First-principles data

Task: estimate the PBEsol+DMFT at 600 K with a fixed double counting, paramagnetic result for NiAs-type nickel bismuthide (double counting: fixed, kelvin: 600).
Answer: computed paramagnetic-phase band gap from dynamical mean-field theory 0.0 eV, mass renormalisation factor within DMFT 1.3, coefficient of the T-linear electronic heat capacity per formula unit in DMFT 3.5 mJ/(mol K²), largest screened local moment along one axis from paramagnetic DMFT 0.1 Bohr magnetons and largest equal-time local moment ⟨m_z²⟩^(1/2) from dynamical mean-field theory (DMFT) 0.95 Bohr magnetons
In the lab, NiBi (B8_1, P63/mmc) shows a band gap of 0 eV (a metal, no gap).

Q: What does PBEsol+DMFT at 600 K with U = 5 eV, paramagnetic give for rhombohedral Cs2LiMoCl6 in R-3 (u: 5.0, double counting: following, kelvin: 600)?
A: The computed paramagnetic-phase band gap from dynamical mean-field theory is 0.4 eV, the largest screened local moment along one axis from paramagnetic DMFT is 2.7 Bohr magnetons and the largest equal-time local moment ⟨m_z²⟩^(1/2) from dynamical mean-field theory (DMFT) is 2.93 Bohr magnetons.

Task: estimate the PBEsol+DMFT at 600 K with a fixed double counting, paramagnetic result for HfNi4P2 in P42/mnm.
Answer: computed paramagnetic-phase band gap from dynamical mean-field theory 0.0 eV, mass renormalisation factor within DMFT 1.3, coefficient of the T-linear electronic heat capacity per formula unit in DMFT 18.2 mJ/(mol K²), largest equal-time local moment ⟨m_z²⟩^(1/2) from dynamical mean-field theory (DMFT) 0.99 Bohr magnetons and largest screened local moment along one axis from paramagnetic DMFT 0.1 Bohr magnetons

Task: estimate the PBEsol+DMFT at 600 K with a fixed double counting, paramagnetic result for hexagonal ThMnCo4 in P-6m2 (double counting: fixed, kelvin: 600).
Answer: computed paramagnetic-phase band gap from dynamical mean-field theory 0.0 eV, largest screened local moment along one axis from paramagnetic DMFT 3.0 Bohr magnetons and largest equal-time local moment ⟨m_z²⟩^(1/2) from dynamical mean-field theory (DMFT) 3.27 Bohr magnetons

Task: estimate the PBEsol+DMFT at 600 K with a fixed double counting, paramagnetic result for V3S4 in P63/m (double counting: fixed, kelvin: 600).
Answer: computed paramagnetic-phase band gap from dynamical mean-field theory 0.0 eV, mass renormalisation factor within DMFT 2.7, coefficient of the T-linear electronic heat capacity per formula unit in DMFT 36.8 mJ/(mol K²), largest screened local moment along one axis from paramagnetic DMFT 1.2 Bohr magnetons and largest equal-time local moment ⟨m_z²⟩^(1/2) from dynamical mean-field theory (DMFT) 2.17 Bohr magnetons

Q: What does PBEsol+DMFT at 600 K with a fixed double counting, paramagnetic give for hexagonal LuCo5 in P6/mmm (double counting: fixed, kelvin: 600)?
A: The computed paramagnetic-phase band gap from dynamical mean-field theory is 0.0 eV, the mass renormalisation factor within DMFT is 2.2, the coefficient of the T-linear electronic heat capacity per formula unit in DMFT is 84.5 mJ/(mol K²), the largest screened local moment along one axis from paramagnetic DMFT is 0.7 Bohr magnetons and the largest equal-time local moment ⟨m_z²⟩^(1/2) from dynamical mean-field theory (DMFT) is 1.58 Bohr magnetons.

Q: What does PBEsol+DMFT at 600 K, paramagnetic give for monoclinic Li8Fe3N6 in C2/c (double counting: following, kelvin: 600)?
A: The computed paramagnetic-phase band gap from dynamical mean-field theory is 0.0 eV, the largest screened local moment along one axis from paramagnetic DMFT is 2.4 Bohr magnetons and the largest equal-time local moment ⟨m_z²⟩^(1/2) from dynamical mean-field theory (DMFT) is 2.84 Bohr magnetons.

Task: estimate the PBEsol+DMFT at 600 K, paramagnetic result for tetragonal CaLa3Ni4O12 in P-42m (double counting: following, kelvin: 600).
Answer: computed paramagnetic-phase band gap from dynamical mean-field theory 0.0 eV, mass renormalisation factor within DMFT 2.0, coefficient of the T-linear electronic heat capacity per formula unit in DMFT 25.6 mJ/(mol K²), largest screened local moment along one axis from paramagnetic DMFT 0.4 Bohr magnetons and largest equal-time local moment ⟨m_z²⟩^(1/2) from dynamical mean-field theory (DMFT) 1.29 Bohr magnetons

Task: estimate the PBEsol+DMFT at 600 K with J = 0.41 eV and a fixed double counting, paramagnetic result for FeBe3 in Pm-3m (j: 0.41, double counting: fixed, kelvin: 600).
Answer: computed paramagnetic-phase band gap from dynamical mean-field theory 0.0 eV, mass renormalisation factor within DMFT 1.7, coefficient of the T-linear electronic heat capacity per formula unit in DMFT 13.9 mJ/(mol K²), largest screened local moment along one axis from paramagnetic DMFT 0.5 Bohr magnetons and largest equal-time local moment ⟨m_z²⟩^(1/2) from dynamical mean-field theory (DMFT) 1.53 Bohr magnetons

Task: estimate the PBEsol+DMFT at 600 K with a fixed double counting, paramagnetic result for half-Heusler VNiSb (double counting: fixed, kelvin: 600).
Answer: computed paramagnetic-phase band gap from dynamical mean-field theory 0.0 eV, mass renormalisation factor within DMFT 3.4, coefficient of the T-linear electronic heat capacity per formula unit in DMFT 105.3 mJ/(mol K²), largest screened local moment along one axis from paramagnetic DMFT 2.1 Bohr magnetons and largest equal-time local moment ⟨m_z²⟩^(1/2) from dynamical mean-field theory (DMFT) 2.69 Bohr magnetons

Task: estimate the PBEsol+DMFT at 600 K with U = 8 eV, paramagnetic result for alpha-Sr2CrO4 in I4/mmm (u: 8.0, double counting: following, kelvin: 600).
Answer: computed paramagnetic-phase band gap from dynamical mean-field theory 0.0 eV, largest screened local moment along one axis from paramagnetic DMFT 1.9 Bohr magnetons and largest equal-time local moment ⟨m_z²⟩^(1/2) from dynamical mean-field theory (DMFT) 2.32 Bohr magnetons
In experiments on Sr2CrO4 (I4/mmm), the band gap is 0.3 eV (film, in-plane optical conductivity).

Task: estimate the PBEsol+DMFT at 600 K, paramagnetic result for Mn3O4 in I41/amd (double counting: following, kelvin: 600).
Answer: computed paramagnetic-phase band gap from dynamical mean-field theory 1.5 eV, largest screened local moment along one axis from paramagnetic DMFT 4.8 Bohr magnetons and largest equal-time local moment ⟨m_z²⟩^(1/2) from dynamical mean-field theory (DMFT) 4.82 Bohr magnetons

Q: What does PBEsol+DMFT at 600 K, paramagnetic give for cubic CoRh2Se4 in Fd-3m (double counting: following, kelvin: 600)?
A: The computed paramagnetic-phase band gap from dynamical mean-field theory is 0.4 eV, the largest screened local moment along one axis from paramagnetic DMFT is 2.7 Bohr magnetons and the largest equal-time local moment ⟨m_z²⟩^(1/2) from dynamical mean-field theory (DMFT) is 2.80 Bohr magnetons.

Q: What does PBEsol+DMFT at 600 K with a fixed double counting, paramagnetic give for L21 Co2TiAl (double counting: fixed, kelvin: 600)?
A: The computed paramagnetic-phase band gap from dynamical mean-field theory is 0.0 eV, the mass renormalisation factor within DMFT is 1.7, the coefficient of the T-linear electronic heat capacity per formula unit in DMFT is 19.5 mJ/(mol K²), the largest screened local moment along one axis from paramagnetic DMFT is 0.4 Bohr magnetons and the largest equal-time local moment ⟨m_z²⟩^(1/2) from dynamical mean-field theory (DMFT) is 1.58 Bohr magnetons.

Task: estimate the PBEsol+DMFT at 1200 K, paramagnetic result for rhombohedral cobalt hexafluorozirconate (double counting: following, kelvin: 1200).
Answer: computed paramagnetic-phase band gap from dynamical mean-field theory 4.3 eV, largest screened local moment along one axis from paramagnetic DMFT 2.9 Bohr magnetons and largest equal-time local moment ⟨m_z²⟩^(1/2) from dynamical mean-field theory (DMFT) 2.95 Bohr magnetons

Task: estimate the PBEsol+DMFT at 600 K with a fixed double counting, paramagnetic result for orthorhombic MnAlB in Cmcm (double counting: fixed, kelvin: 600).
Answer: computed paramagnetic-phase band gap from dynamical mean-field theory 0.0 eV, mass renormalisation factor within DMFT 2.7, coefficient of the T-linear electronic heat capacity per formula unit in DMFT 24.8 mJ/(mol K²), largest screened local moment along one axis from paramagnetic DMFT 1.1 Bohr magnetons and largest equal-time local moment ⟨m_z²⟩^(1/2) from dynamical mean-field theory (DMFT) 2.16 Bohr magnetons